r2SCAN meta-GGA gives orthorhombic WMo₂ (Cmcm) a reflectance at 450 nm of 59 %, a reflectance at 550 nm of 57 %, a reflectance at 633 nm of 58 % and a reflectance at 650 nm of 58 %.
HSE06 hybrid DFT predicts that orthorhombic CsLaTeCl₂ (Cmcm) has a calculated E_gap of 1.9 eV.
r2SCAN meta-GGA predicts that cubic PdIn₂ (Fm-3m) has a lowest zone-center optical phonon frequency (negative if imaginary) of 128.4 cm-1, a λe-ph of 0.354 and an electron mean free path at 300 K of 15.96 nm.
DFT (PBEsol) predicts that Sr2CaNBi (P4/mmm) has a density of 5.563 g/cm^3, an average distance from each atom to its closest neighbor of 2.723 Å, a lattice constant a of 5.178 Å, a lattice constant c of 4.879 Å and a mean distance between the bismuth site and the 11 closest atoms of 3.586 Å.
r2SCAN meta-GGA predicts that tetragonal Zn₆InGa₂ (P4/mmm) has a V/N of 17 Å³/atom.
OFR2 gives hexagonal Ti₂VMoN₄ (P-6m2) an enthalpy of formation of -1.4 eV/atom.
r2SCAN+D3(BJ) gives AuAsSe (Cm) a V/N of 21 Å³/atom.
r2SCAN+rVV10 gives monoclinic MoTe₂(001) deposited on cubic HfO₂(111) a minimum interfacial distance of 3.27 Å and an interface dipole of -0.39 eV.
r2SCAN meta-GGA gives Ga incorporated on the Al sublattice (3-fold site) in hexagonal Ba₃Al₅ (P6₃/mmc) (on 1 of 20 sublattice sites) a D(E) averaged from about 0.4 eV below to about 0.4 eV above EF of 0.424 states/eV per atom.
r2SCAN meta-GGA predicts that tetragonal Rb₂CuAuH₆ (I4/mmm) has a principal component of the electric field gradient at the rubidium site of -0.65 ×10²¹ V/m², a Rb-site field-gradient asymmetry parameter of 0.00, a magnitude of the Rb quadrupole coupling constant of 2.11 MHz, a highest Rb NQR frequency of 1.05 MHz, a principal component of the electric field gradient at the copper site of -15.4 ×10²¹ V/m² and a Cu-site field-gradient asymmetry parameter of 0.00.
r2SCAN+U and HSE06 predicts that rhombohedral Ti₃V₂W(PO₄)₆ (R3) has a C11 of 225 GPa, a C12 of 114 GPa, a C13 of 96.9 GPa, a C33 of 169 GPa, a C44 of 70.7 GPa and a C14 of -2.9 GPa.
r2SCAN+rVV10 shifted to the HSE06 gap gives C12H10AgN5O3 (P-1) a long-wavelength index of refraction of 1.82, a high-frequency dielectric constant of 3.32, a refractive index n (λ = 589 nm) of 1.87, a birefringence in the long-wavelength limit of 0.288, an optical anisotropy Δn (589 nm) of 0.322 and an Abbe value of 22.
r2SCAN meta-GGA predicts that monoclinic ThSn₂O₆ (C2/m) has an enthalpy of formation of -2.6 eV/atom.
r2SCAN meta-GGA predicts that tetragonal V₂Ni₉Ag (P4/mmm) has an imaginary part of the dielectric constant due to interband transitions at 0.5 eV of 52, an imaginary part of the dielectric constant due to interband transitions at 0.75 eV of 86, an imaginary part of the dielectric constant due to interband transitions at 1 eV of 70, an imaginary part of the dielectric constant due to interband transitions at 1.25 eV of 62, an imaginary part of the dielectric constant due to interband transitions at 1.5 eV of 64 and an imaginary part of the dielectric constant due to interband transitions at 2 eV of 42.
DFT (PBEsol) predicts that hexagonal MoNi₃ (P6₃/mmc) has an enthalpy of formation of -0.1 eV/atom.
DFT (PBEsol) gives orthorhombic Pt (Cmcm) a lowest zone-center optical phonon frequency (negative if imaginary) of -46.99 cm-1.
DFT (PBEsol) predicts that tetragonal HfZr₂Cu (P4/mmm) has a Poisson's ratio (Voigt–Reuss–Hill average) of 0.315, a longitudinal acoustic velocity (polycrystalline average) of 4.457 km/s, a polycrystalline transverse sound velocity of 2.318 km/s and an elastic-constant Debye temperature TD of 287.8 K.
When Sr2Sb2O2Se3 (P21/c) is measured, the optical gap is 1.72 eV (at an unstated temperature, by diffuse reflectance, on a powder). HSE06 hybrid DFT predicts that monoclinic Sr₂Sb₂O₂Se₃ (C2/m) has a calculated lowest direct bandgap of 1.24 eV, a calculated Eg^SOC of 1.09 eV and a calculated lowest direct energy gap with spin–orbit effects of 1.17 eV.
r2SCAN meta-GGA gives rhombohedral ErOF an energy separation between the two highest valence bands of 0.38 eV.
r2SCAN meta-GGA gives cubic Hf₆TaSn (Pm-3) a principal component of the electric field gradient at the hafnium site of -27.9 ×10²¹ V/m², a Hf-site field-gradient asymmetry parameter of 0.61, a magnitude of the Hf quadrupole coupling constant of 2273 MHz, a highest Hf NQR frequency of 468 MHz, a principal component of the electric field gradient at the tantalum site of 0.00 ×10²¹ V/m² and a principal component of the electric field gradient at the tin site of 0.00 ×10²¹ V/m².
HSE06 hybrid DFT gives monoclinic K₆NaCaSc(CN₂)₆ (P2/m) a lattice thermal conductivity along the most conductive direction at 300 K from the Boltzmann transport equation with HSE06 of 1.46 W/m-K.
r2SCAN+rVV10 predicts that triclinic C₁₀H₈N₂Se (P-1) has an electron density-of-states effective mass of 2.8 m_0, a NC (300 K) of 1.2e+20 cm^-3, an energy separation to the next conduction band of 0.11 eV, a hole eff. mass of 4.4 m_0, a mdh* of 5.5 m_0 and a VB effective density of states at 300 K of 3.2e+20 cm^-3.
r2SCAN meta-GGA predicts that tetragonal Sc₅Ni₂As (I4/mcm) has a free-carrier plasma energy without interband screening of 1.73 eV, an unscreened plasma energy (minimum over polarisation directions) of 1.58 eV, an energy of the lowest plasmon mode of 14.41 eV, a quasi-static Q_LSPR (−ε1/ε2) at 633 nm of 0.16, a solar energy absorption of an opaque layer of 45 % and a T_lum (film thickness 10 nm) of 35 %.
r2SCAN-L gives orthorhombic Li₂GeSe₃ (Imm2) an electron band mass of 0.38 m_0.